Simulation summary

At the r2SCAN shifted to the HSE06 gap level, monoclinic AuBiOSe (P2_1) shows a calculated absorption edge offset above Eg of 0.14 eV, a direct absorption onset at α = 10 μm⁻¹ of 2.55 eV, an α_dir(589 nm) of 1.8 per μm and an ideal solar cell efficiency for a 0.5 μm thick absorber with direct absorption only of 21.6 %. At the r2SCAN shifted to the HSE06 gap level, tetragonal F8GdNaPd2 (I422) shows a RI (long-wavelength limit) of 1.65, a high-frequency dielectric constant ε∞ of 2.71, a RI at 589 nm of 1.67, a Δn (long-wavelength limit) of 0.068, a birefringence at 589 nm of 0.076 and a Vd of 39. At the DFT (r2SCAN) level, WNi6Au (P4/mmm) shows a magnetic moment per atom of 0.00 μB per atom. At the r2SCAN+rVV10 level, monoclinic PRbS10V2 (Pc) shows a magnetic moment per atom of 0.00 μB per atom. At the DFT (r2SCAN) level, Sr2NbWN5 (Cmc21) shows a position of the strongest infrared absorption band of 702 cm^-1, an IIR of the strongest band of 2511 km/mol, an infrared intensity sum of 12068 km/mol and a maximum polar LO phonon wavenumber of 951 cm^-1. According to HSE06 with spin–orbit coupling, electrons in BaZnAs2O7 (P21/c) has a peak thermoelectric power factor per relaxation time at room temperature of 2.7 ×10¹⁰ W/(m K² s), a peak thermoelectric power factor per relaxation time at 600 K of 7.7 ×10¹⁰ W/(m K² s) and a peak thermoelectric power factor per relaxation time at 900 K of 14 ×10¹⁰ W/(m K² s). At the r2SCAN+rVV10 level, tetragonal ordered Hg0.5Cd0.5S (I-42d) (temperature: 300) shows a maximum directional lattice thermal conductivity at room temperature from the Boltzmann transport equation with r2SCAN of 0.72 W m-1 K-1, a r2SCAN-BTE orientationally averaged lattice thermal conductivity at room temperature in the isotopically pure limit of 0.68 W m-1 K-1, a four-phonon contribution to the total scattering rate of heat-carrying phonons at room temperature (dispersion-corrected r2SCAN) of 38 %, a thermal-conductivity-weighted median phonon mean free path at room temperature from r2SCAN BTE calculations of 5.3 nm, a r2SCAN-BTE κl ∥ a at room temperature of 0.66 W m-1 K-1 and a b-axis lattice thermal conductivity at room temperature from the Boltzmann transport equation with r2SCAN of 0.66 W m-1 K-1. According to DFT (r2SCAN), triclinic Ag2F8InPb (P-1) has a volume per atom of 14.6 Å³/atom. At the r2SCAN and r2SCAN+rVV10 level, Ca2Ga2Se2S3 (P-3m1) shows a high-frequency dielectric constant ε∞ of 5.47, an ionic dielectric constant of 4.29, a refractive index of 2.34, an optical anisotropy Δn of 0.133, a sub-bandgap reflectance of 0.161 and an electronic polarizability αe of 30.9 Å³ per formula unit. At the DFT (r2SCAN) level, YMgPt4Al2 (R-3m) shows an interband part of Im ε(ω) at a photon energy of 3 eV of 7.3 and an interband part of Im ε(ω) at a photon energy of 5 eV of 5.7. At the r2SCAN+rVV10 level, the (3 1 1) orthorhombic CuO3Pd2 surface (Cccm) shows a surface ionization potential of 5.50 eV. At the BEEF-vdW level, YAB (Al3B4O12Y) (R32) shows a P-wave velocity of 9.04 km/s, a S-wave velocity VS of 4.82 km/s and a characteristic Debye temperature Θ of 755 K. Experiment gives it a Debye temperature of 820 K (calorimetric, approximate, from specific heat at 1.5-25 K). At the hybrid DFT (HSE06) level, orthorhombic Cs2O4W (Pnma) shows a calculated Eg (direct) of 6.17 eV, a calculated electronic band gap Eg with SOC included of 6.17 eV, a mass density of 4.97 g/cc and a decomposition energy (negative if stable) of -166 meV per atom. According to DFT (r2SCAN), Ca3RhO6 (R-3) (at 600 K) has a lattice thermal conductivity κL of 3.6 W m-1 K-1, a lattice thermal conductivity without isotope scattering of 3.6 W m-1 K-1, a lattice thermal conductivity at a crystallite size of 100 nm of 2.8 W m-1 K-1, a lattice thermal diffusivity of 1.3 mm²/s, a ρc_v of 2.84 MJ/(m³ K) and a heat-capacity-weighted relative anharmonic linewidth (% of phonon frequency) of 4.0. According to DFT (r2SCAN), orthorhombic O3PuSr (Imma) has a first-neighbor distance r(Pu–O) of 2.22 Å and a first-neighbor distance r(Sr–O) of 2.52 Å. At the DFT (r2SCAN) level, Hf3Cu4Si4 (Immm) shows an unscreened plasma frequency of 3.87 eV, a square root of the mean-square Fermi velocity of 5.64 ×10⁵ m/s, a ρλ of 19.4 ×10⁻¹⁶ Ω m², an ωp,min of 3.63 eV, a largest principal value of ωp of 4.00 eV and a ρ0λ along the best axis of 18.7 ×10⁻¹⁶ Ω m². According to DFT (r2SCAN), trigonal LaLi2NaP2 (P-3m1) (300 K) has a Λ_median of heat-carrying phonons of 30 nm, a median velocity of the phonons responsible for heat conduction of 2.9 km/s and a median heat-carrier lifetime of 9.4 ps. At the r2SCAN+U level, orthorhombic Ba4MnO8Ta (Cmmm) shows a calculated Eg (direct) of 1.67 eV and a calculated electronic band gap Eg with SOC included of 1.24 eV. At the DFT-PBEsol level, a H-on-O substitution (3-fold site) in a sheet of O3PdSe (1/18 substitution) shows a calculated ε(lowest unoccupied) − ε(highest occupied) of 0.000 eV. According to r2SCAN+rVV10, C8H6N2O5W (P-1) has an electron effective mass at 4° from the a axis of 0.71 m0 and a conduction-band effective mass at 9° from [111] of 6.0 m0. According to DFT (r2SCAN), trigonal ordered Mg0.8Cd0.2S (P3m1) (300 K) has a 3rd-order/2nd-order force ratio in percent for thermal displacements with classical statistics of 21 and a percent of heat-carrying phonon scattering due to four-phonon processes of 14. According to DFT-PBEsol, CsRbAl2S4 (C2) has a volume per atom of 29.0 Å³/atom. According to r2SCAN+rVV10, the CaSnO3(10-14) (R-3)/La2O3(110) (Ia-3) interface has a W_sep of 1.51 J m-2, a shortest interatomic distance across the interface of 2.05 Å and a potential step due to the interface dipole of 1.90 eV. At the HSE06+D3 level, AlIn2Se3 (P1) (+1.2% uniaxial strain along [010]) shows a d_max from Al to its first coordination shell of 2.694 Å and a mean ε_trans of -0.307 %. At the DFT (r2SCAN) level, a neutral missing Ti atom (site 3 of 5) in monoclinic BaO11Ti5 (P2_1/c) (cell size N_atoms = 68) shows a net spin magnetic moment per cell of 2 μB and a largest atomic spin magnetic moment of 0.848 μB. According to r2SCAN with spin–orbit coupling, tetragonal Mn2NiPt9 (P4/mmm) has a spin contribution to the magnetization of 0.74 T. According to r2SCAN+rVV10, amorphous Zn60In24W16 oxide (remark: a learned potential made the glass) has a specific heat capacity in the harmonic approximation at 500 K of 0.461 J/(g K) and a specific heat capacity in the harmonic approximation at 600 K of 0.475 J/(g K). At the DFT (r2SCAN) level, orthorhombic AlNb2Ru3 (Cmmm) shows a bare intraband plasma frequency ħω_p of 3.78 eV, a lowest principal unscreened plasma frequency of 2.12 eV, an energy of the lowest-lying plasmon of 16.00 eV, a solar absorptivity of the opaque material of 44 %, a fraction of daylight transmitted by a 10-nm-thick film of 13 % and a bandwidth of hyperbolic dispersion of 0.00 eV. At the r2SCAN+rVV10 level, the Cu3Au(100) (Pm-3m)/SrCuAs(10-10) (P6_3/mmc) interface (remark: this method failed a lab check: work of separation) shows a W_sep of 1.94 J m-2. According to DFT (r2SCAN), bixbyite O3Sc2 has a shear modulus (isotropic average) of 86.8 GPa, an isotropic Young's modulus of 225 GPa, an isotropic Poisson's ratio of 0.294, a C11 of 288 GPa, a C12 of 130 GPa and a C13 of 130 GPa. Measurements on O3Sc2 (Ia-3) find a shear modulus of 90.52 GPa (sonic resonance), a Young's modulus of 229 GPa (powder, sonic resonance) and a Poisson's ratio of 0.288 (polycrystal, 99.8% dense, ultrasonic pulse-echo). According to r2SCAN+rVV10, monoclinic F5Sb (C2/c) has a bulk elastic modulus of 22 GPa. According to r2SCAN+U, Ca2Cr2O7 (P-1) has a mean Ca on-site force constant of 106 N/m, a mean Cr on-site force constant of 675 N/m and a mean O on-site force constant of 222 N/m.